First-principles data

LiCuAg2Cl4 (Fmm2) / GGA-PBEsol / lattice constant a: 7.764 Å / lattice constant b: 7.765 Å / lattice constant c: 11.76 Å / density: 4.012 g/cm³ / mean distance to the nearest neighbour: 2.367 Å
HoPSeS3 (P-1, No. 2) / r2SCAN+rVV10 / hole mass (at 10° from the normal to the ac plane): 1.7 m_e / hole mass (at 10° from [101]): 3.3 m_e / hole mass (at 3° from [10−1]): 4.3 m_e
AsS (P212121, No. 19) / TM / calculated widest gap near the Fermi level: 1.767 eV / calculated gap between filled and empty levels: 1.767 eV; vs experiment: AsS (realgar, P21/c): optical gap = 2.4 eV (photoconductivity)
Ba2V3HP6O22 (P-1, No. 2) / HSE / calculated least direct gap: 3.17 eV
amorphous tellurium-oxygen (33.3 at.% Te and 66.7 at.% O), W substituting for Te, site-averaged / HSE (remark: this method failed its lab check; a learned potential made the glass) / transition level above valence band (+2/+1): 2.79 eV / transition level below conduction band (+2/+1): 1.13 eV
TaFe2B2(213) surface (I4/mmm, No. 139) / r²SCAN / surface energy: 3.06 J/m2
Al2Te5 (C2/m, No. 12), conduction-band electrons / HSE06 + SOC / Seebeck coefficient at 600 K (doping 1e+18 per cm³): -542 μV/K / Seebeck coefficient at 600 K (doping 1e+19 per cm³): -347 μV/K / Seebeck coefficient at 600 K (doping 1e+20 per cm³): -173 μV/K / Seebeck coefficient at 600 K (doping 1e+21 per cm³): -74 μV/K
tetragonal InBi(001) grown on rhombohedral Mo3Te4(01-12) / r2SCAN+rVV10 / work of separation: 0.48 J/m² / shortest distance across: 2.90 Å / contact potential: -0.67 eV
NaAcTe2 (R-3m, No. 166) / r2SCAN+rVV10 / electron density of states mass: 1.1 m_e / effective density of conduction states at 300 K: 3e+19 per cm³ / distance to the next conduction band: 1.91 eV / hole mass: 0.96 m_e / hole density of states mass: 2.3 m_e / effective density of valence states at 300 K: 8.8e+19 per cm³
Rb2Te5 (C2/m) / r2SCAN + SOC (remark: The undoped crystal's own electrons and holes change the coefficient by 10 μV/K or more up to 10¹⁸ per cm³ at 600 K and up to 10¹⁹ at 900 K, and the second set's often at heavier doping and lower temperature too. Those values, of which some even have their sign reversed, hang on the gap, and on giving electrons and holes the same relaxation time. r2SCAN usually makes a gap too narrow. HSE06 gives these bands a gap of 0.76 eV) / undoped Seebeck coefficient (third, 300 K): 408 μV/K / undoped Seebeck coefficient (third, 600 K): 266 μV/K / undoped Seebeck coefficient (third, 900 K): 227 μV/K
ScNbC (Pmmn) / r²SCAN / absorption of a small sphere in water (400 to 700 nm): 19 μm²/μm³ / absorption of a small sphere in water (700 to 1350 nm): 5.8 μm²/μm³
Sm3Ru2Ge4 (C2/m, No. 12) / r²SCAN / resistivity rise at 300 K: 0.35 % per K / resistivity at 77 K: 12 μΩ cm / resistivity of 8nm wire along best of three axes at 300 K: 77 μΩ cm / current weighted mean free path at 300 K: 3.9 nm / Drude lifetime at 300 K: 9.5 fs / electronic thermal conductivity by Wiedemann Franz at 300 K: 11 W/(m K)
CsCuGeSe3(010) surface (Fddd, No. 70) / r²SCAN / surface energy: 0.10 J/m2
CaMn6SiO12 (I41/acd, No. 142) / r2SCAN+U / volume: 10.7 Å³/atom; vs experiment: volume = 10.52 Å³/atom (diffraction)
CsCrP2Se4S3 (C2, No. 5) / HSE / calculated band gap: 2.67 eV
Tl2CdVF6 (Fm-3m, No. 225) / r2SCAN+U / electron density of states mass: 0.71 m_e / effective density of conduction states at 300 K: 1.5e+19 per cm³ / distance to the next conduction band of its spin: 1.39 eV / distance to the conduction bottom of the other spin: 0.11 eV / hole density of states mass: 38 m_e / effective density of valence states at 300 K: 5.8e+21 per cm³